Ba3Br2Fe2O5 (I2_13)
functional: r2SCAN+U
calculated least direct gap: 3.38 eV

CdPb3Se4 (R-3m)
functional: r2SCAN+rVV10
volume: 27.2 Å³ per atom

HfN2Zn (P3m1), temperature: 300, mass of: Hf, mass: 91.2
functional: Boltzmann equation in r2SCAN, with Hf's mass set to 91.2
mean lattice thermal conductivity at 300 K by the Boltzmann equation in r2SCAN, with one element's mass changed: 9.19 W/(m K)
lattice thermal conductivity in its best direction at 300 K by the Boltzmann equation in r2SCAN, with one element's mass changed: 9.83 W/(m K)
lattice thermal conductivity in its worst direction at 300 K by the Boltzmann equation in r2SCAN, with one element's mass changed: 7.90 W/(m K)
ratio of the best direction's lattice thermal conductivity to the worst's at 300 K by the Boltzmann equation in r2SCAN, with one element's mass changed: 1.24
mean lattice thermal conductivity with one isotope of each element at 300 K by the Boltzmann equation in r2SCAN, with one element's mass changed: 9.31 W/(m K)
mean width of the phonons, as a share of their frequency, at 300 K by the Boltzmann equation in r2SCAN, with one element's mass changed: 3.35 %

ZrCuSiAs-type LaZnAsO (P4/nmm), interstitial H, in the growth that favours it most
functional: r2SCAN with HSE06 band edges
formation energy with Fermi level at valence band top (charge +1): 1.21 eV
formation energy with Fermi level at valence band top (charge -1): 2.86 eV

Cr9Te (P4/mmm)
functional: r2SCAN+rVV10
density: 6.65 g/cm³
energy above competing phases: 241 meV/atom
cohesive energy: 3.46 eV/atom
states at Fermi level: 0.30 per eV per atom

MgRu2Ta (Fm-3m)
functional: CHGNet 0.3.0 (machine-learned potential)
volume: 15.4 Å³ per atom

C11H11NOS2 (P-1)
functional: r2SCAN+rVV10
gap slope with pressure: -27.4 meV/GPa
calculated gap slope with log volume: 0.32 eV
calculated least direct gap slope with log volume: 0.32 eV
hydrostatic bulk modulus: 11.6 GPa

Ba2F2GeTe2 (P-4m2)
functional: PET-MAD-S 1.6 (machine-learned potential)
remark: without LO-TO splitting
highest zone-center phonon frequency: 242 cm⁻¹

orthorhombic palladium diselenide (Pbca)
functional: AM05
remark: without LO-TO splitting
highest zone-center phonon frequency: 262 cm⁻¹
expt.: highest zone-centre phonon = 271.5 cm⁻¹ (orthorhombic puckered pentagonal layered, 300 K, Raman)

Pb3Zn3V2PoO14 (P321)
functional: r2SCAN meta-GGA
formation energy: -1.73 eV per atom

Fe8NiPt7 (P4/mmm)
functional: r2SCAN meta-GGA
density: 14.28 g/cm³
energy above competing phases: 5 meV/atom
cohesive energy: 5.42 eV/atom
states at Fermi level: 0.56 per eV per atom

TlF(100)/Cu3VS4(110)
functional: r2SCAN+rVV10
work of separation: 0.519 J/m²
shortest distance across: 1.91 Å
interface dipole: -0.918 eV

Ge2Sc3 (R-3), Ti_Sc center (13-fold site), substituted fraction x = 1/18
functional: optB88-vdW
density of states within about 0.4 eV of the Fermi level: 0.783 states/eV per atom

Al2As2Cs2O9 (P-1)
functional: r2SCAN meta-GGA
bulk over shear modulus: 1.68
longitudinal sound speed: 3.75 km/s
transverse sound speed: 2.16 km/s
mean sound speed: 2.40 km/s
Debye temperature: 274 K
minimum lattice thermal conductivity: 0.66 W/(m K)

CuHf2Pt9 (P4/mmm)
functional: r2SCAN meta-GGA
elastic constant (C11): 335 GPa
elastic constant (C12): 194 GPa
elastic constant (C13): 203 GPa
elastic constant (C33): 328 GPa
elastic constant (C44): 117 GPa
elastic constant (C66): 106 GPa

CaMg(HAsO4)2·2H2O (P-1)
functional: r2SCAN + SOC
r2SCAN gap with the coupling: 4.91 eV

HfLaNaO6Sn (R3)
functional: DFT-LDA
remark: doubtful
hole mass (harmonic mean over directions): 2.675 m_e

InGaN2(010) [wurtzite (10-10)]/trigonal SiO2(10-10) interface
functional: r2SCAN+rVV10 with HSE06 band edges
valence offset (film less substrate): 2.76 eV
conduction offset (film less substrate): -3.51 eV

AsBa4Cl5 (Immm)
functional: DD-r2SCANH
calculated band gap: 3.12 eV

Ag2MgS4Sn (P-42m)
functional: DFT (PBEsol)
volume: 23.2 Å³ per atom

HfFe2P2 (I4/mmm)
functional: r2SCAN meta-GGA
unscreened plasma energy of free electrons: 4.26 eV
least unscreened plasma energy over polarisations: 3.79 eV
lowest plasmon: 22.19 eV
sunlight absorbed by an opaque piece: 48 %
daylight through a 10 nm film: 31 %
width of hyperbolic range: 0.00 eV

MoO6YZn2 (Pc)
functional: r2SCAN meta-GGA
formation energy: -2.37 eV per atom

Ag3CsRb2Sb2 (R-3m)
functional: r2SCAN+rVV10
quadrupole coupling size (Rb): 10.8 MHz
highest NQR line (Rb): 5.41 MHz
field gradient Vzz (Ag): -18.1 ×10²¹ V/m²
field gradient's asymmetry (Ag): 0.13
field gradient Vzz (Sb): 5.87 ×10²¹ V/m²
field gradient's asymmetry (Sb): 0.00

Ce3Ga4Cl (I4/mcm), (101) surface, ending in Ga over CeGa and, on the other side, ending in Cl over Ga
functional: r2SCAN meta-GGA
mean surface energy: 1.08 J/m²
mean tensile surface stress averaged over directions: 0.9 N/m

Ga5Ho3 (Cmcm), (3 1 0) surface plane
functional: r2SCAN meta-GGA
work function: 3.71 eV

Pt2TeSe3 (C2/m), electrons
functional: r2SCAN + SOC
remark: The undoped crystal's own electrons and holes change the coefficient by 10 μV/K or more up to 10¹⁹ per cm³ at 300 K, up to 10²⁰ at 600 K and up to 10²⁰ at 900 K, and the second set's often at heavier doping and lower temperature too. Those values hang on the gap, and on giving electrons and holes the same relaxation time. r2SCAN usually makes a gap too narrow. HSE06 gives these bands a gap of 0.30 eV
Seebeck coefficient at 600 K (doping 1e+18 per cm³): -79 μV/K
Seebeck coefficient at 600 K (doping 1e+19 per cm³): -94 μV/K
Seebeck coefficient at 600 K (doping 1e+20 per cm³): -165 μV/K
Seebeck coefficient at 600 K (doping 1e+21 per cm³): -88 μV/K

Mg5Ag (R32)
functional: HISS
density of states within about 0.2 eV of the Fermi level: 0.234 states/eV per atom

S2Yb (P-1)
functional: r2SCAN meta-GGA
volume: 21.2 Å³ per atom
expt.: S2Yb (P4/nmm): volume = 19.06 Å³/atom (diffraction)

CuGaPdTi (F-43m)
functional: r2SCAN meta-GGA
mean Bader charge (Ti): 1.44 e
mean Bader charge (Pd): -1.13 e
mean Bader charge (Cu): -0.39 e
mean Bader charge (Ga): 0.08 e

NiAs-type PtSn (P6_3/mmc)
functional: r2SCAN meta-GGA
lowest optical phonon at the zone centre (negative if imaginary): 74.21 cm⁻¹

Sc13Hf3 (Amm2)
functional: r2SCAN meta-GGA
states at the Fermi level: 0.81 per eV per atom

Hf2Te (C2/m), (2 0 -1) surface plane, Te termination above Hf and Hf
functional: r2SCAN meta-GGA
outer atoms move out from slab middle (Te): 0.30 Å